First-principles data

r2SCAN+rVV10 gives BAsSe$_3$ (C2/m, monoclinic) an average volume per atom of 22.2 Å³/atom.
r2SCAN+rVV10 gives CdRbCsSiSe$_4$ (I222, orthorhombic) an average volume per atom of 30.0 Å³/atom.
r2SCAN gives Ca2La (C2/m) an average volume per atom of 41.4 Å³/atom.
r2SCAN+rVV10 gives C$_{10}$H$_{10}$O$_4$ (P2$_1$/c, monoclinic) an average volume per atom of 9.3 Å³/atom. Experimentally, it has a volume of 9.22 Å³/atom (100 K, diffraction).
vdW-DF2 gives marcasite-type RuAs$_2$ (Pnnm, orthorhombic) an average volume per atom of 19.1 Å³/atom. Measurements on it find a volume of 16.61 Å³/atom (diffraction).
PBEsol gives Hg2Mg2S3Te (Cm) an average volume per atom of 26.2 Å³/atom.
r2SCAN gives Ba2Zn2Sb2O (P63/mmc) an average volume per atom of 26.5 Å³/atom.
GFN1-xTB (tight binding) gives BeTe (F-43m) (+1.6% biaxial strain in the (111) plane) an average volume per atom of 22.0 Å³/atom.
r2SCAN predicts that BiLu$_{15}$O$_{24}$ (R$\bar{3}$, rhombohedral) has an average volume per atom of 14.2 Å³/atom.
PBEsol gives Cu4InGaAl2S8 (Amm2) an average volume per atom of 18.9 Å³/atom.
r2SCAN+rVV10 predicts that Y$_2$OCl$_3$ (C2/m, monoclinic) has an average volume per atom of 21.7 Å³/atom.
rVV10 predicts that C$_{20}$H$_{16}$Br$_4$FeS$_8$Se$_8$ (P$\bar{1}$, triclinic) (-1.6% (010) biaxial strain) has an average volume per atom of 15.4 Å³/atom.